Calculated properties

In2SnO2 (space group P-3) by r²SCAN+rVV10 → volume 17.5 Å³/atom
wurtzite-derived Zn2PN3 by r2SCAN → volume 10.4 Å³/atom
Co2Ru4Ni6Cu3 (space group C2/m), -0.75% axial strain in the [010] direction by HSE06 (remark: doubtful: the run may have ended in a false, metastable or unconverged electronic or spin state) → volume 12.2 Å³/atom
AcO(NO3) (space group Pmmn) by r2SCAN → volume 14.0 Å³/atom
CaAg2In (space group Fm-3m), at 1.5 gigapascals by LDA → volume 19.5 Å³/atom
BiSbGeO5 (space group Cm) by PBEsol → volume 14.3 Å³/atom
MoIr (space group R-3m) by PBEsol → volume 14.6 Å³/atom [experiment: MoIr (Pmma): volume 14.64 Å³/atom (diffraction)]
D03 triiron aluminide, +1% isotropic strain within the (001) plane by SCAN → volume 11.7 Å³/atom
Ag4Ga (space group I4/m) by OFR2 → volume 16.6 Å³/atom
SrCaPd2 (space group Fm-3m) by r2SCAN → volume 23.5 Å³/atom
Ba3Bi2S7 (space group C2/m) by r²SCAN+rVV10 → volume 28.9 Å³/atom
CaYCu3 (space group Cmcm) by r2SCAN → volume 20.5 Å³/atom